Calculated properties

[a hybrid's calculation of manganese's light (HSE06 ΔSCF on r²SCAN+U's structure, scaled to measurement)] Sr2TaAs3O12 (P-31m): Eem(Mn²⁺) = 2.54 eV
[a hybrid's calculation of manganese's light (HSE06 ΔSCF on r²SCAN+U's structure, scaled to measurement)] CaInI₃ (Cmcm), ion: Mn2+: Eem(Mn²⁺) = 2.02 eV
[a hybrid's calculation of manganese's light (HSE06 ΔSCF on r²SCAN+U's structure, scaled to measurement)] MgBeSe₂ (I4̄2d): Eem(Mn²⁺) = 2.125 eV
[a hybrid's calculation of manganese's light (HSE06 ΔSCF on r²SCAN+U's structure, scaled to measurement)] LuZnBe(PO4)F4 (I-4m2): Eem(Mn²⁺) = 2.49 eV
[a hybrid's calculation of manganese's light (HSE06 ΔSCF on r²SCAN+U's structure, scaled to measurement)] α-CaF₂: Eem(Mn²⁺) = 2.451 eV